Q: What does DFT-HSE06 give for the Au(Si)–Feᵢ pair in c-Si?
A: The Eb (positive = bound) for Au(Si)× + Feᵢ• → (Au(Si)–Feᵢ)• is 0.81 eV, the Eb (positive = bound) for Au(Si)′ + Feᵢ• → (Au(Si)–Feᵢ)× is 1.06 eV and the Eb (positive = bound) for Au(Si)′ + Feᵢ× → (Au(Si)–Feᵢ)′ is 1.02 eV.

Q: What does DFT-r2SCAN give for monoclinic YbNbO₄ [C2/c, monoclinic]?
A: The modulus of rigidity is 65.0 GPa, the Young's modulus is 171 GPa, the Poisson ratio (ν) is 0.32, the crystal density is 7.67 g cm⁻³, the bulk modulus (K) is 155 GPa and the universal anisotropy is 0.87.

Task: estimate the DFT-HSE06 result for orthorhombic Y₂RhGe [Amm2, orthorhombic] (keeping the Y₂AuGe lattice).
Answer: lowest zone-center optical phonon frequency (negative if imaginary) 64.10 cm⁻¹

Task: estimate the r²SCAN+rVV10 result for monoclinic ZnGaSnSb₃ [P2₁, monoclinic].
Answer: enthalpy of formation -0.11 eV/atom

Task: estimate the r²SCAN with HSE06 band edges result for the GaN(101̄0)–ZrGa₂ interface (remark: this method failed its lab check).
Answer: barrier height ΦBn 0.72 eV and barrier height ΦBp 2.43 eV

Task: estimate the r²SCAN shifted to the HSE06 gap result for orthorhombic EuBr₂·H₂O [Pnma, orthorhombic].
Answer: RI at 589 nm (along a) 1.81, index of refraction along b at a wavelength of 589 nm 1.84 and refractive index n in the crystallographic c direction at λ = 589 nm 1.83

Task: estimate the DFT-r2SCAN result for hexagonal Y₃Ag₅ [P6̄2m, hexagonal].
Answer: 400–700 nm absorption cross section per volume of a sphere in water in the small-particle limit 29 μm²/μm³ and 700–1350 nm absorption cross section per volume of a sphere in water in the small-particle limit 6.7 μm²/μm³

Q: What does PBEsol+DMFT at 600 K give for triclinic Ca₄Ti₄O₁₁ [P1, triclinic]?
A: The proportion of states on the magnetic ions at the poorer edge of the DMFT band gap, defined as 0 if the gap is absent or set by a broad band is 0.00 %.

Task: estimate the DFT-r2SCAN result for trigonal LaCuZnP₂ [P3m1, trigonal].
Answer: principal EFG component Vzz at the La site -0.32 ×10²¹ V/m², EFG asymmetry parameter η at the La site 0.00, magnitude of e²qQ/h at the La site 1.60 MHz, maximum lanthanum nuclear quadrupole resonance (NQR) frequency 0.343 MHz, principal EFG component Vzz at the Cu site 2.38 ×10²¹ V/m² and EFG asymmetry parameter η at the Cu site 0.00

Task: estimate the PET-OMat-S (machine-learned potential) result for tetragonal CuInSe₂ [P4̄m2, tetragonal].
Answer: volume per atom 25.4 Å³ per atom
In the lab, CuInSe2 (I-42d) shows a volume of 24.26 Å³/atom (diffraction).

Q: What does r²SCAN+rVV10 give for LiAt [Fm-3m]?
A: The net magnetic moment μ is 0.00 μ_B/atom.

Q: What does r²SCAN+rVV10 give for triclinic C₁₆H₁₃N₃ [P1̄, triclinic]?
A: The average C Bader charge is 0.18 e, the average H Bader charge is 0.07 e and the average N Bader charge is -1.30 e.